Simulation summary

Within DFT-r2SCAN, AlNi9Ta2 in No. 123 is found to have a closest Ni–Al contact distance of 2.51 Å, a minimum Ni–Ni interatomic distance of 2.51 Å and a closest Ta–Ni contact distance of 2.52 Å.

Pt6CrAs in No. 123 was studied in HLE17, where its near-Fermi-level density of states (DOS, window half-width ≈ 0.2 eV) equals 0.897 states/eV per atom, its spin polarization around the Fermi energy equals 26.21 % and its largest local magnetic moment (spin contribution) equals 3.873 μ_B.

RbPHS3 in No. 12 was studied in r²SCAN shifted to the HSE06 gap, where its energy at which direct absorption first reaches 1 per micrometre equals 4.03 eV, its calculated E_onset − E_g equals 0.67 eV, its energy at which direct absorption first reaches 10 per micrometre equals 4.37 eV, its α_direct at λ = 589 nm equals 0.00 per μm and its ideal solar cell efficiency η (thickness L = 0.5 μm, direct absorption) equals 0.1 %.

Within DFT-r2SCAN, CrMgN2 in No. 194 is found to have a shear modulus of elasticity of 196 GPa, an E of 448 GPa, a Poisson's ratio σ of 0.15, a theoretical density of 5.00 g/cc, a bulk modulus −V(∂P/∂V) of 210 GPa and a universal elastic anisotropy index of 0.06.

I4/mmm Ba4Sb2O(001) covered by Pm-3m TiTc(111) was studied in r²SCAN+rVV10 with HSE06 band edges (remark: this method failed a lab check: a barrier's change between two metals on one substrate), where its electron barrier height equals 0.00 eV and its hole barrier height equals 0.96 eV.

Li5OsO5 in C2/m was studied in DFT-r2SCAN, where its electron effective mass m* equals 1.80 m0.

HgCd2MgS4 in No. 6 (-2.4% uniaxial strain along [001]) was studied in DFT-r2SCAN, where its low-frequency dielectric constant equals 10.

Within r²SCAN+rVV10, Pm-3m TmAu(110)/Ia-3 Lu2O3(110) is found to have a shortest interfacial contact distance of 2.14 Å and a dipole-induced potential shift at the interface of 2.15 eV.

Within r²SCANh, BaV2O5(SeO3) in Pnma is found to have a calculated minimum direct band gap of 3.04 eV. In experiments on it, the band gap is 2.13 eV (powder, UV-vis diffuse reflectance).

Within DFT-r2SCAN, FeNiS4 in No. 14 is found to have an E above hull of 14 meV/atom, a cohesive energy (E_coh) of 3.98 eV/atom and a theoretical density of 4.74 g/cc.

YLa3O8 in No. 8 was studied in r²SCAN+D3(BJ), where its enthalpy of formation equals -3.2 eV/atom.

C8H8Cd2N16 in No. 14 was studied in r²SCAN+rVV10, where its average Bader volume of Cd equals 15.7 Å^3, its average Bader volume of C equals 7.1 Å^3, its average Bader volume of N equals 14.0 Å^3 and its average Bader volume of H equals 4.8 Å^3.